DFT results

We ran r2SCAN meta-GGA on BaNi2In (P63/mmc) and found that its Ba 5p orbital occupancy per atom is 6.0, its centre of gravity of the occupied Ba 5p states with respect to the Fermi energy is -13.91 eV, its Ni 3d orbital occupancy per atom is 9.0, its centre of gravity of the occupied Ni 3d states with respect to the Fermi energy is -1.50 eV, its In 5s orbital occupancy per atom is 1.4 and its centre of gravity of the occupied In 5s states with respect to the Fermi energy is -6.13 eV.
When Nb4WSi3 (I4/mcm) is calculated with r2SCAN meta-GGA, the hyperbolic window width is 0.00 eV and the avg. Im ε_inter for λ from 800 to 2500 nm is 41.
We ran r2SCAN meta-GGA on the (001) surface of Ho2Zn(SO4)2(TeO3)2 (P-1) (ending in Ho over O, from the bulk band edges) (remark: 4f levels left out) and found that its CBM depth below vacuum is 3.06 eV.
We ran r2SCAN meta-GGA on TaZnGaAl (I-4m2) (remark: metallic, and in good metals electrons carry most of the heat) and found that its electronic contribution to the thermal conductivity at room temperature (Wiedemann–Franz law) is 49 W/(m·K), its B/G is 1.49, its longitudinal wave velocity is 5.32 km s⁻¹, its shear wave velocity is 3.16 km s⁻¹, its average sound speed v_avg is 3.50 km s⁻¹, its Debye temp. is 419 K and its theoretical minimum κ_L is 1.0 W/(m·K).
We ran r2SCAN+rVV10 on K2In2Se3 (C2/m) and found that its centroid of the occupied Se 4p PDOS (E_VBM = 0) is -2.00 eV.
We ran r2SCAN meta-GGA on Ca5Ag4Al (P4/mmm) and found that its bulk elastic modulus is 40 GPa.
When HgCd4Te5 (R3m) is calculated with GW (G0W0@r2SCAN), the computed E_g is 1.11 eV. As measured, HgCd4Te5 (alloy, F-43m) has a band gap of 1.05 eV (300 K, optical transmission).
When CdAg2VS4 (I-4) is calculated with r2SCAN+rVV10, the formation enthalpy is -0.63 eV/atom.
We ran r2SCANh on Nd3Te4 (I-43d) and found that its formation enthalpy is -1.75 eV/atom.
We ran r2SCAN+SOC on electrons in Cu3GaAl2Se6 (C2) and found that its (PF/τ)_max (300 K) is 1.5 ×10¹⁰ W/(m K² s), its (PF/τ)_max (600 K) is 3.9 ×10¹⁰ W/(m K² s) and its (PF/τ)_max (900 K) is 6.8 ×10¹⁰ W/(m K² s).
When a neutral missing Ti atom (VTi) in AlTi3N4 (Pm-3m) (titanium-rich environment) is calculated with r2SCAN meta-GGA, the E_f (unrelaxed) is 3.41 eV and the net magnetic moment change Δμ is 0.0 Bohr magnetons.
We ran r2SCAN meta-GGA on V3NiP4 (Pm) and found that its 44 component of the elastic stiffness tensor in Voigt notation is 90.7 GPa, its 55 component of the elastic stiffness tensor in Voigt notation is 135 GPa, its 66 component of the elastic stiffness tensor in Voigt notation is 140 GPa, its 15 component of the elastic stiffness tensor in Voigt notation is -10.6 GPa, its 25 component of the elastic stiffness tensor in Voigt notation is -6.5 GPa and its 35 component of the elastic stiffness tensor in Voigt notation is 2.4 GPa.
We ran r2SCAN meta-GGA on ZrTiSnC (P-3m1) and found that its volume per atom is 16.5 A^3/atom.
When CePu2N4 (Fd-3m) is calculated with r2SCAN meta-GGA, the volume per atom is 16.6 A^3/atom.
When CdSn2I6 (C2/m) (under uniaxial strain of -0.5% in the [100] direction) is calculated with HSE06 hybrid DFT, the computed min. direct gap is 2.553 eV.
We ran DFT (PBEsol) on Mo6Al7 (R-3m) and found that its bulk elastic modulus is 181 GPa.
When MnCo2CuN (P4/mmm) is calculated with r2SCAN meta-GGA, the minimum optical phonon frequency ω_min at the Γ point (imaginary modes negative) is 162.6 1/cm.
We ran r2SCAN meta-GGA on Ta6Cr5Ru (Immm) and found that its (ρλ)_max (worst transport axis) is 11.2 ×10⁻¹⁶ Ω m² and its current spin polarisation P is -27 %.
When Ba2NiPt3Sn4 (P-4m2) is calculated with r2SCAN meta-GGA, the CIELAB lightness L* is 80, the colour parameter a* is -1, the colour coordinate b* is 11 and the chroma in the CIE L*a*b* colour space is 11.
When MoP2O7 (C2) is calculated with r2SCAN+U, the antiferromagnetic ordering temperature is 8.3 K, the mean-field critical temperature is 17 K, the asymptotic Curie temperature is -5.2 K, the width of the magnon spectrum is 5.7 meV, the maximum spin-wave velocity is 2.0 km s⁻¹ and the min. magnon speed is 0.80 km s⁻¹.
We ran r2SCAN meta-GGA on Ca2Ru2Zn15 (R-3m) and found that its volume per atom is 15.6 A^3/atom.
When Li2CaY3S6 (C2/m) is calculated with HSE06 hybrid DFT, the computed E_g is 0.00 eV.
We ran r2SCAN meta-GGA on Zr5Zn4Ga (P4/mmm) and found that its interband contribution to ε_2 at 3 eV is 16 and its interband contribution to ε_2 at 5 eV is 6.7.
When Sr2AgCu (R3m) is calculated with MACE-MPA-0 (machine-learned potential), the volume per atom is 35.2 A^3/atom.